When orthorhombic NaLiFe(PO4)F (space group Pnma) is calculated with DFT-HSE06, the calculated band gap is 3.55 eV.

We ran HSE06@PBE on CdCN2 (space group R-3m) (+1.5% uniaxial strain along [1-100]) and found that its calculated band gap is 3.50 eV.

When orthorhombic calcium tin chloride (Ca3SnCl2) (space group Immm) is calculated with DFT-HSE06, the calculated band gap is 0.23 eV.

When tetragonal strontium iron arsenide (SrFe2As2) (space group I4/mmm) is calculated with r²SCANh, the calculated band gap is 0.34 eV.

We ran DFT-HSE06 on monoclinic vanadium sulfide (VS3) (space group P21/m) and found that its calculated band gap is 0.00 eV.

When tetragonal PmCuOSe (space group P4/nmm) is calculated with DFT-HSE06 (remark: 4f levels left out), the calculated band gap is 2.52 eV.

We ran r²SCAN+D4 on orthorhombic intermetallic TiNb (space group Pnma) and found that its calculated band gap is 0.00 eV.

We ran DFT-r2SCAN on tetragonal intermetallic Sc3RuGa2 (space group P4/mmm) and found that its calculated band gap is 0.00 eV.

When monoclinic Te2O5 (space group P21) is calculated with DD-r²SCANH with spin-orbit coupling, the calculated band gap is 4.45 eV.

We ran DFT-HSE06 on CdZn3(NH2)2F6 (space group Pmn21) and found that its calculated band gap is 4.69 eV.

We ran r²SCAN+rVV10 on KCd4As3 (space group R-3m) and found that its calculated band gap is 0.00 eV.

We ran DFT-r2SCAN on orthorhombic platinum copper germanide (Pt14CuGe) (space group Cmmm) and found that its calculated band gap is 0.00 eV.

When Eu6OsO12 (space group R-3) is calculated with DFT-HSE06, the calculated band gap is 1.13 eV.

We ran DFT (LDA) on rhombohedral nickel selenide (Ni3Se4) (space group R-3m) and found that its calculated band gap is 0.00 eV. In experiments on Ni3Se4 (C2/m), the band gap is 0 eV (metallic, no gap).

When monoclinic PNO2F6 (space group C2/m) (at 2 GPa) is calculated with HSE06+D3, the calculated band gap is 5.92 eV.

When Ta2MoFe (space group Fm-3m) is calculated with DFT-r2SCAN, the calculated band gap is 0.00 eV.

We ran DFT-r2SCAN on orthorhombic LaSi2P6 (space group Cmc21) and found that its calculated band gap is 1.09 eV.

When SrCaSn2N4 (space group P4mm) is calculated with r²SCAN0, the calculated band gap is 2.73 eV.

We ran DFT-HSE06 on triclinic Sr16UTa6TcO24N8 (space group P1) and found that its calculated band gap is 1.70 eV.

We ran HSE12 on orthorhombic calcium platinum oxide (Ca2PtO4) (space group Imma) and found that its calculated band gap is 3.26 eV.

When cubic zirconium titanium nitride (ZrTi7N8) (space group Fm-3m) is calculated with DFT-r2SCAN, the calculated band gap is 0.00 eV.

We ran HSE06+D3(BJ) on monoclinic NbZrSe2Te2 (space group Cm) and found that its calculated band gap is 0.00 eV.

When orthorhombic cadmium mercury zinc selenide (CdHgZn3Se5) (space group Imm2) is calculated with DD-RSH-CAM, the calculated band gap is 1.81 eV.

We ran DFT-HSE06 on tetragonal yttrium scandium niobium oxide (YScNb2O8) (space group I-4) and found that its calculated band gap is 5.09 eV.

When tetragonal Cs2GeI2Cl4 (space group I4/mmm) is calculated with DFT-HSE06, the calculated band gap is 1.62 eV.

When orthorhombic intermetallic LaMg2Bi3 (space group Pmc21) is calculated with r²SCAN+rVV10, the calculated band gap is 0.00 eV.

When a statistically disordered mixed crystal of Ga0.622In0.378Sb (space group F-43m) is calculated with DFT-HSE06, the calculated band gap is 0.57 eV.

When zero-dimensional perovskite Cs4PbBr6 (space group R-3c) is calculated with HSE06, corrected for spin-orbit coupling, the calculated band gap is 3.96 eV. In the lab, Cs4PbBr6 (R-3c) shows an optical gap of 3.6 eV (powder, 295 K, diffuse reflectance).

When triclinic Pb3P4O13 (space group P-1) is calculated with HSE06+D3, the calculated band gap is 5.50 eV.

When rhombohedral K2Po(OH)6 (space group R-3) is calculated with DFT-HSE06, the calculated band gap is 4.35 eV.

We ran DFT (LDA) on A-type Y2O3 and found that its calculated band gap is 4.06 eV. Experiment gives Y2O3 (Ia-3) a band gap of 5.6 eV (approximate value).

We ran DD-r²SCANH on orthorhombic cesium silver fluoride (Cs2AgF3) (space group Immm) and found that its calculated band gap is 6.50 eV.